La7Pt2Ag2 (Imm2); r2SCAN meta-GGA; calculated fundamental gap including spin–orbit effects 0.00 eV
Mg6O7Zn (I4/mmm); HSE06+BSE; E_b^exc of the direct-exciton ground state 0.515 eV; optical gap (lowest bright exciton) 5.173 eV; real part of the complex refractive index at 589 nm with excitonic effects 1.843
Cu2SiS3 (Fdd2), (010) surface, 5.5 Å film; DFT-LDA (remark: doubtful: it includes the strain energy of another functional's geometry); specific surface energy 0.61 J/m^2
Bi4O11Ru2 (P-1), at 300 K; r2SCAN meta-GGA; frequency at which the normalised accumulated lattice thermal conductivity for 100 nm crystallites reaches 50% 43 1/cm; frequency at which the normalised accumulated lattice thermal conductivity for 100 nm crystallites reaches 90% 291 1/cm
AcOsRuSi2 (I-4m2); r2SCAN meta-GGA; Drude plasma frequency 3.93 eV; rms Fermi velocity ⟨v_F²⟩^(1/2) 5.97 ×10⁵ m/s; resistivity–mean free path product (ρλ) 19.5 ×10⁻¹⁶ Ω m²; minimum plasma energy ħω_p 3.16 eV; maximum plasma energy ħω_p 5.14 eV; product of resistivity and electron mean free path along the most favourable axis 11.6 ×10⁻¹⁶ Ω m²
GaN(11-20) (P63mc)/Si3Ge(112) (P-4m2) [diamond structure (110)]; r2SCAN+rVV10; separation work 2.41 J/m^2; minimum interfacial distance 1.78 Å; interface dipole Δ -0.49 eV
NiSr3Zn2 (Pnma); r2SCAN+rVV10; incompressibility 27 GPa
Ni2Si(100) (Pnma)/HfO2(001) (P42/nmc); r2SCAN+rVV10; minimum interfacial distance 1.87 Å; interface dipole Δ 0.41 eV
CoGaMn2 (F-43m), +1.2% biaxial strain in the (001) plane; AM05; magnetization M 1.71 μ_B/atom [expt.: unstrained CoGaMn2 (F-43m): saturation moment per atom 0.5125 μB (polycrystal, 5 K, SQUID VSM magnetisation)]
ErIr3B2 (P6/mmm); r2SCAN meta-GGA; B-site field-gradient asymmetry parameter 0.00
Al16Ir7Ti6 (Fm-3m), neutral oxygen in an interstitial position, 29-atom cell; optB86b-vdW (remark: doubtful); mean density of states in a window of roughly ±0.4 eV centred on E_F 0.484 states/eV per atom
La2Zn3AlGe4 (P-4m2); r2SCAN meta-GGA; electronic DOS at the Fermi energy 0.30 per eV per atom
CaCd2 (Imma); r2SCAN meta-GGA; pressure coefficient of the highest-frequency mode 9.4 cm-1/GPa; Grüneisen parameter of the highest-frequency mode 2.20; minimum phonon Gruneisen parameter with a low-frequency cutoff of 50 cm-1 0.8; bulk modulus B 41 GPa
Ba4SrCa4 (I4/mmm); r2SCAN meta-GGA; minimum Ca–Ca interatomic distance 4.08 Å; d_NN(Ba–Sr) 4.11 Å
F6SrZr (Cmme), sulfur on the fluorine site, site 8m at 0 0.08 0.15; r2SCAN with HSE06 band edges (remark: further charges may be stable); spectral width of the emission at T = 300 K (e⁻ capture, initial q = 0) 0.80 eV
RbKNa2Se2 (P4mm); r2SCAN+rVV10; E_hull 9 meV/atom; atomization energy per atom 2.87 eV atom⁻¹; crystallographic density D_x 3.09 g/cc
CNb8 (P21); r2SCAN meta-GGA; magnetization M 0.00 μ_B/atom
Be3(AsO4)2 (C2/c); r2SCAN meta-GGA; E_hull 0.0 meV/atom; atomization energy per atom 5.15 eV atom⁻¹; crystallographic density D_x 3.68 g/cc
Cu2Hf3 (I4/mmm); r2SCAN meta-GGA; ⟨q_Bader⟩(Hf) 0.50 e; ⟨q_Bader⟩(Cu) -0.75 e
BiIrO8Sc2 (Cmmm), at 600 K; r2SCAN meta-GGA; frequency at 50% cumulative lattice thermal conductivity 73 1/cm; frequency at 90% cumulative lattice thermal conductivity 213 1/cm
CaF2 (Fm-3m); r2SCAN meta-GGA; Fröhlich α (electrons) 3.63; electron-polaron binding energy E_b 225 meV; polaron-renormalized electron effective mass 1.3 m_0; dimensionless Fröhlich hole–phonon coupling constant 8.15; mean LO phonon frequency ω_LO 59 meV
LiBaGaSb2 (I-4m2); DFT (PBEsol) (remark: without LO-TO splitting); highest Γ-point phonon frequency 320 1/cm
Ni2ZnP2 (C2/m); r2SCAN meta-GGA; incompressibility 150 GPa
BaNb0.5Sn0.5O3 (Pm-3m), random alloy; r2SCAN meta-GGA; mean atomic volume 14.0 Å³/atom
F3Tl (Pnma); r2SCAN meta-GGA; E_hull 0.0 meV/atom; atomization energy per atom 3.19 eV atom⁻¹; crystallographic density D_x 8.67 g/cc; formation energy per atom including spin-orbit coupling -1.970 eV atom⁻¹ [expt.: density 8.65 g/cm³ (orthorhombic), formation enthalpy -573 kJ/mol, or -1.48 eV/atom (orthorhombic)]
(101)-oriented ErFS surface (P4/nmm), outermost layer S, subsurface F, from the bulk band edges; HSE06 hybrid DFT (remark: 4f levels left out); surface electron affinity (EA) 4.78 eV
Ca3IrO6 (R-3), neutral oxygen vacancy, site 18f at 0.03 0.19 0.4, O-rich; r2SCAN meta-GGA; unrelaxed E_form 4.14 eV; change in net magnetic moment 0.1 Bohr magnetons
Ca3S4Y (Pmmm); r2SCAN meta-GGA; ⟨q_Bader⟩(Ca) 1.47 e; ⟨q_Bader⟩(Y) 1.86 e; ⟨q_Bader⟩(S) -1.57 e
phi-AgIn2, neutral indium vacancy, In-rich; r2SCAN meta-GGA; E_f 0.73 eV
Ge4Li4Nd3 (Immm); r2SCAN meta-GGA; interband ε_2 at 3 eV 14; interband ε_2 at 5 eV 9.9
Fe5Zn4 (I4/mmm); r2SCAN meta-GGA; formation energy from the elements 0.02 eV atom⁻¹
Ba2Pd5Ag5 (Pmmm); r2SCAN meta-GGA; ratio of absorption cross-section to particle volume for a small sphere suspended in water at wavelengths of 400 to 700 nm 19 μm²/μm³; ratio of absorption cross-section to particle volume for a small sphere suspended in water at wavelengths of 700 to 1350 nm 4.6 μm²/μm³